DFT results

When Mg₂Sc₃VS₈ in #166 is calculated with r2SCAN, the convex hull distance ΔE_hull is 25 meV/atom, the crystal binding energy relative to isolated atoms is 4.99 eV per atom and the calculated density is 2.77 g cm⁻³. When BaAu2Bi2 in I4/mmm is calculated with r2SCAN+rVV10, the B0 is 64 GPa. We ran r2SCAN+rVV10 on K₂PdP₂ in #63 and found that its calculated band-gap energy is 1.09 eV. When La2Pt4AuSb3 in P-4m2 is calculated with r2SCAN, the main component Vzz of the EFG tensor at La is -1.09 ×10²¹ V/m², the absolute value of the nuclear quadrupole coupling constant of lanthanum is 5.44 MHz and the frequency of the uppermost La NQR line is 1.14 MHz. When F_Te in Bi₂TeS₂ in #160 is calculated with HSE06, the (+/0) donor level above the valence band is 1.16 eV and the (+/0) donor level below the conduction band is 0.00 eV. When Ta₂Ti₂CN₃ in #6 is calculated with PBEsol, the B0 is 297 GPa. When SrPd₂SbAs in #139 is calculated with r2SCAN, the B0 is 87 GPa. When Bi₂WO₆ (bismuth tungsten oxide) in #41 is calculated with HSE06, the net spin moment is 0.00 Bohr magnetons per atom. When Mg5PdAu6 in Immm is calculated with r2SCAN, the average atomic basin volume of magnesium from Bader analysis is 5.6 Å3, the average atomic basin volume of palladium from Bader analysis is 18.2 Å3 and the average atomic basin volume of gold from Bader analysis is 26.6 Å3. When B1 rubidium fluoride is calculated with revPBE, the average volume per atom is 25.6 Å³/atom. In experiments on it, the volume is 22.43 Å³/atom (diffraction). We ran r2SCAN+rVV10 on I-42m Ag2BaGeS4(100) on R-3m TlSbTe2(0001) and found that its ideal work of separation (W_sep) is 0.26 J/m², its shortest distance across the interface is 3.28 angstrom and its interface dipole is 0.66 eV. When Fe₂AuAl in #99 is calculated with r2SCAN, the density of states at the Fermi energy is 0.34 per eV per atom. We ran r2SCAN+rVV10 on MgGa₂Te₄ in #82 (T = 600 K) and found that its a-axis lattice thermal conductivity of a single 100 nm grain is 1.2 W/m-K, its lattice thermal conductivity along the b axis within a single 100 nm grain is 1.2 W/m-K and its lattice thermal conductivity κL of an individual 100 nm crystallite along the c axis is 1.7 W/m-K. We ran r2SCAN on Ba₂MgAsP in #36 and found that its r²SCAN bandgap excluding SOC is 1.29 eV. We ran r2SCAN on Ca3InN in Pm-3m and found that its average atomic basin volume of calcium from Bader analysis is 15.0 Å3, its average atomic basin volume of indium from Bader analysis is 53.2 Å3 and its average atomic basin volume of nitrogen from Bader analysis is 21.2 Å3. We ran r2SCAN-L on HfTa₃C₄ in #65 and found that its average DOS within approximately ±0.2 eV of the Fermi level is 0.302 states/eV per atom.